Q: What does r²SCAN give for Zr$_2$Co$_{17}$ (R-3m)?
A: The net magnetic moment μ is 1.4 μ_B/atom.

Task: estimate the r2SCAN+U+rVV10 result for CsTlNiBr$_6$ (P312).
Answer: net magnetic moment μ 0.2 μ_B/atom

Task: estimate the r²SCAN result for ScV$_2$Ge (Cmcm) (remark: the magnetic order is undecided).
Answer: net magnetic moment μ 0.1 μ_B/atom

Q: What does HSE06 give for the Ir$_3$Co$_4$Pt(110) surface (P4mm) (3.7 Å thin film)?
A: The net magnetic moment μ is 1.6 μ_B/atom.

Task: estimate the r2SCAN+U result for tetragonal MoFeO4Cl (#129).
Answer: net magnetic moment μ 0.0 μ_B/atom

Q: What does r2SCAN+U give for LiMnTiF$_6$ (P321)?
A: The net magnetic moment μ is 0.4 μ_B/atom.

Task: estimate the r2SCAN+rVV10 result for Ag$_2$SnTeSe$_2$ (Cmc2$_1$).
Answer: net magnetic moment μ 0.0 μ_B/atom

Task: estimate the r²SCAN result for YMnRuC2 (I-4m2).
Answer: net magnetic moment μ 0.5 μ_B/atom

When Fe3Si (Fm-3m) is measured, the saturation moment per atom is 1.2 μB (saturation magnetization).
Task: estimate the r2SCAN+SOC result for Fe$_3$Si (Fm-3m).
Answer: net magnetic moment μ 1.7 μ_B/atom

Q: What does r²SCAN give for CaYZn (I4mm)?
A: The net magnetic moment μ is 0.0 μ_B/atom.

Task: estimate the r²SCAN result for Ba$_5$Pt$_3$ (C2/m).
Answer: net magnetic moment μ 0.0 μ_B/atom

Task: estimate the r²SCAN result for Cd$_2$WVN$_4$ (P-6m2) (cell parameters taken from Cd$_2$WMoN$_4$).
Answer: net magnetic moment μ 0.1 μ_B/atom

Q: What does PBEsol+SOC give for NiAu$_2$In (P4/mmm) (cell parameters taken from PdAu$_2$In)?
A: The net magnetic moment μ is 0.0 μ_B/atom.

Q: What does HSE06 give for CdCN2 (R-3m)?
A: The net magnetic moment μ is 0.0 μ_B/atom.

Task: estimate the r2SCAN+U result for Na14Cu2Os7Ta9O48 (R-3).
Answer: net magnetic moment μ 0.0 μ_B/atom

Task: estimate the r2SCAN+U result for Ra2YCo3O7 (P2/m).
Answer: net magnetic moment μ 0.2 μ_B/atom

Q: What does r²SCAN give for Ca$_2$MnNi$_3$Ge$_4$ (P-4m2)?
A: The net magnetic moment μ is 0.0 μ_B/atom.

Task: estimate the HSE12 result for Cs$_2$FeBrF$_6$ (I4/mmm).
Answer: net magnetic moment μ 0.5 μ_B/atom

Task: estimate the WC result for CoCu (Pm-3m) (at 10 GPa).
Answer: net magnetic moment μ 0.7 μ_B/atom

Task: estimate the r²SCAN result for Th2Co2Tl (Cmmm).
Answer: net magnetic moment μ 0.0 μ_B/atom

Q: What does r²SCAN give for LiInGe$_2$O$_6$ (C2/c)?
A: The net magnetic moment μ is 0.0 μ_B/atom.

Q: What does HSE06 give for Mn$_2$SSe$_2$ (R-3m)?
A: The net magnetic moment μ is 1.6 μ_B/atom.

Q: What does r²SCAN give for Mn$_2$Pd$_6$Ag (C2/m)?
A: The net magnetic moment μ is 0.0 μ_B/atom.

Q: What does r²SCAN give for Co2Si-type Pd$_2$Sn?
A: The net magnetic moment μ is 0.0 μ_B/atom.